r²SCAN gives orthorhombic barium metagermanate (BaGeO<sub>3</sub>) (space group P2<sub>1</sub>2<sub>1</sub>2<sub>1</sub>) an E<sub>form</sub> of -2.49 eV/atom.

r2SCAN+rVV10 gives the (10-1) surface of Sr2CaSnTe4 (space group P2/m) (ending in SrSnTe2 over SrCaTe2, from the bulk band edges) a surface ionization energy of 4.80 eV.

r2SCAN+rVV10 predicts that a rhenium(0001) contact to zirconium disulfide monolayer has an unrelaxed work of separation W<sub>sep</sub> of 1.684 J/m2, a sheet-to-surface distance of 2.163 Å and a work function Φ of the contact of 4.985 eV.

HSE gives FrUF6 (space group R-3) a largest sphere-integrated U moment magnitude of 0.86 μ_B.

r²SCAN predicts that orthorhombic Ti<sub>5</sub>TaRu<sub>6</sub> (space group Immm) has an unscreened Drude plasma frequency ħω_p of 4.36 eV, a minimum unscreened ħω_p over polarizations of 4.23 eV, a ħω of the lowest plasmon of 10.68 eV, a solar absorptivity of the opaque material of 44 %, a visible light transmittance of a 10 nm film of 11 % and a width of the hyperbolic region of 0.00 eV.

PBE0 predicts that a Mg–C defect pair (Mg<sub>B</sub>–C<sub>N</sub>) in hexagonal boron nitride (remark: C_N–Mg_B(-1) has rearranged away from the named sites; C_N–Mg_B(-2) has rearranged away from the named sites) has a (-/2-) CTL above the VBM of 3.04 eV.

r²SCAN predicts that LaYPd4Al2 (space group P-6m2) has a palladium 4d occupation number per atom of 9.3, a normalized first moment of the occupied Pd 4d projected density of states about E<sub>F</sub> of -3.53 eV, an aluminum 3p occupation number per atom of 2.1 and a normalized first moment of the occupied Al 3p projected density of states about E<sub>F</sub> of -2.90 eV.

r²SCAN gives Ba2In2Sn2As (space group C2/m) a main component V<sub>zz</sub> of the EFG tensor at Ba of -4.45 ×10²¹ V/m², a (V<sub>xx</sub> − V<sub>yy</sub>)/V<sub>zz</sub> at the Ba site of 0.93, an abs(C<sub>Q</sub>) for Ba of 25.4 MHz, a Ba NQR frequency ν<sub>NQR</sub> (highest line) of 14.4 MHz, a main component V<sub>zz</sub> of the EFG tensor at In of -8.80 ×10²¹ V/m² and a (V<sub>xx</sub> − V<sub>yy</sub>)/V<sub>zz</sub> at the In site of 0.31.

r2SCAN+rVV10 gives Hg3SnO2F6 (space group P-3m1) an oxygen 2p occupation number per atom of 5.1, an occupied O 2p band centre relative to the VBM of -2.39 eV, a fluorine 2p occupation number per atom of 5.7 and an occupied F 2p band centre relative to the VBM of -2.96 eV.

r²SCAN predicts that triclinic AlPSeS<sub>3</sub> (space group P1) (at 600 K) has a median free path ℓ of the phonons that carry heat of 22 nm, a median group speed of heat-conducting phonon modes of 2.5 km/s and a median τ<sub>ph</sub> (heat carriers) of 8.1 ps.

r2SCAN+U predicts that ferrosilite (iron(II) metasilicate) (space group Pbca) has a B/G of 1.72, a longitudinal sound velocity v<sub>L</sub> of 6.45 km/s, a transverse wave speed c<sub>T</sub> of 3.69 km/s, a Debye sound velocity v<sub>D</sub> of 4.10 km/s, a Debye characteristic temperature of 549 K and a minimum lattice thermal conductivity κ<sub>min</sub> of 1.6 W/(m·K). Experimentally, it has a longitudinal speed of sound of 6.524 km/s (295 K, Voigt-Reuss-Hill average of measured elastic constants), a transverse speed of sound of 3.72 km/s (pyroxene (ferrosilite)), a mean speed of sound of 4.026 km/s (measured elastic constants) and a Debye temperature of 540 K (single crystal, from elastic constants, mean sound speed from measured single-crystal elastic constants).

GGA-PBEsol gives orthorhombic YWO<sub>4</sub> (space group Cmmm) (-1% biaxial strain in the (001) plane) a lowest zone-center optical phonon frequency (negative if imaginary) of -31.74 1/cm.

r²SCAN predicts that SrPd2In (space group Pmma) has an abs(C<sub>Q</sub>) for In of 236 MHz and an In NQR frequency ν<sub>NQR</sub> (highest line) of 39.3 MHz.

HSE06 with spin–orbit coupling predicts that the germanium/Si<sub>0.4375</sub>Ge<sub>0.53125</sub>Sn<sub>0.03125</sub> heterojunction grown on Ge(110) has an electron barrier from Ge into Si<sub>0.4375</sub>Ge<sub>0.53125</sub>Sn<sub>0.03125</sub> of -0.079 eV, a hole barrier from Ge into Si<sub>0.4375</sub>Ge<sub>0.53125</sub>Sn<sub>0.03125</sub> of 0.266 eV, a theoretical bandgap of Ge of 0.716 eV and a theoretical bandgap of Si<sub>0.4375</sub>Ge<sub>0.53125</sub>Sn<sub>0.03125</sub> of 0.904 eV.

r2SCAN+rVV10 predicts that RbSO2Br (space group Pmmn, orthorhombic) has an abs(C<sub>Q</sub>) for S of 29.1 MHz, a S NQR frequency ν<sub>NQR</sub> (highest line) of 15.2 MHz, a main component V<sub>zz</sub> of the EFG tensor at Br of 18.4 ×10²¹ V/m², a (V<sub>xx</sub> − V<sub>yy</sub>)/V<sub>zz</sub> at the Br site of 0.43, an abs(C<sub>Q</sub>) for Br of 138 MHz and a Br NQR frequency ν<sub>NQR</sub> (highest line) of 71.0 MHz.

r²SCAN gives tetragonal Tl<sub>2</sub>MnCl<sub>2</sub>Br<sub>4</sub> (space group I4/mmm) a magnetization M of 0.33 μ_B/atom.